Computed values

| Formula | Space group | System | Method | Volume [Å³/atom] | experiment |
|---|---|---|---|---|---|
| gamma′-V2O5 | - | - | DFT-r2SCAN | 13 | V2O5 (Pmmn): volume = 12.80 Å³/atom (292 K, diffraction) |
| fcc Pd | - | under an applied pressure of 4 GPa | DFT-PBEsol | 14 | Pd (Fm-3m) at ambient pressure: volume = 14.71 Å³/atom (diffraction) |
| monoclinic RaSrI4 (radium strontium iodide) | P21/m | - | HSEsol | 41 | - |
| rhombohedral CsZr4N5 (cesium zirconium nitride) | R-3m | - | r2SCAN+rVV10 | 14 | - |
| orthorhombic Co5Ni3B7 (cobalt nickel boride) | Imm2 | - | DFT-r2SCAN | 8 | - |
| triclinic DyB3O6 | P1 | - | r2SCAN+rVV10 | 11 | - |
| hexagonal MgPd2H (magnesium palladium hydride) | P6222 | - | DFT-r2SCAN | 13 | - |
| tetragonal Ta3TiC4 (tantalum titanium carbide) | P4/mmm | - | DFT-PBE | 11 | - |
| tetragonal TiMoC (titanium molybdenum carbide) | I-4m2 | - | DFT-PBE | 13 | - |
| B1 CaO | - | uniaxially strained by +1.6% along [111] | DFT-PBE | 14 | unstrained CaO (Fm-3m): volume = 13.91 Å³/atom (diffraction) |
| rhombohedral InPb intermetallic | R-3m | - | DFT-r2SCAN | 29 | - |
| D022 TiAl3 | I4/mmm | at 9 GPa | PET-OMat-S (machine-learned potential) | 15 | - |